First-principles data

1. SrSi2 (P-3m1): WC softest optical mode frequency at q = 0 (negative if unstable) 155.0 cm⁻¹
2. neighborite (NaMgF3): the RPA on the volume (on PBEsol's orbitals) RPA atomic volume 11.24 Å³ per atom [experiment: volume = 11.25 Å³/atom (250 K, diffraction)]
3. hexagonal LaBr3 (P63/m): r2SCAN meta-GGA optical permittivity ε_opt 4.20
4. CaMgGe (Pnma): GGA-PBE D_calc 3.22 g/cc, E_compound − E_competing phases -128 meV atom⁻¹, crystal binding energy relative to isolated atoms 2.95 eV per atom, D(E_F) 0.04 per eV per atom
5. fcc Rh: BLYP volume per atom 14.9 Å³ per atom [experiment: volume = 13.75 Å³/atom (diffraction)]
6. monoclinic GaTe, two-dimensional (2D) nanosheet, 3-layer-thick film: SevenNet-l3i5+D3(BJ) (machine-learned potential) energy of cleavage 0.33 J/m^2
7. indium selenide (InSe), two-dimensional (2D) nanosheet: GGA-PBEsol orientationally averaged effective hole mass (harmonic average) 0.645 m_0
8. silver telluride (Ag2Te) (P63/m): GGA-PBE D_calc 3.59 g/cc, E_compound − E_competing phases 53 meV atom⁻¹, crystal binding energy relative to isolated atoms 2.49 eV per atom [experiment: Ag2Te (III, hessite, monoclinic, P21/c): density = 8.405 g/cm³ (298 K, natural mineral); Ag2Te (P21/c): cohesive energy = 2.82 eV per atom (heats of formation)]
9. W (P6/mmm): GGA-PBEsol electronic DOS in a window of about ±0.2 eV centered on the Fermi energy 1.279 states/eV per atom, ⟨v_F⟩ 3.796 10⁵ m/s, free-carrier plasma energy averaged over all directions 6.712 eV, ħω_p,ab 5.552 eV, intraband plasma frequency ω_p (E ∥ c) 8.573 eV, direction-averaged ρλ 5.420 10⁻¹⁶ Ω m² [experiment: W (Im-3m): plasma energy = 7 eV (infrared surface-wave interferometry), plasma energy = 6.2 eV (295 K, Drude fit), product of resistivity and mean free path = 10.1 10⁻¹⁶ Ω m² (film, by Fuchs' model, Fuchs-Sondheimer fit of resistivity against thickness)]
10. indium arsenide (InAs) (Pa-3): GFN1-xTB (tight binding) (remark: without LO-TO splitting) ω_max(Γ) 235 cm⁻¹ [experiment: InAs (F-43m): highest zone-centre phonon = 214.8 cm⁻¹]
11. ordered Ga0.5Al0.5P0.5Sb0.5 (P3m1): PET-OMAD-S (machine-learned potential) volume per atom 24.1 Å³ per atom
12. NaCo3O6 (C2/m): r²SCAN+rVV10 largest atomic magnetic moment 0.89 μ_B, net magnetization 0.00 T, modulus of the electron spin polarization P(E_F) 100 %, energy advantage of parallel spin alignment over the best alternative arrangement -11.6 meV per magnetic atom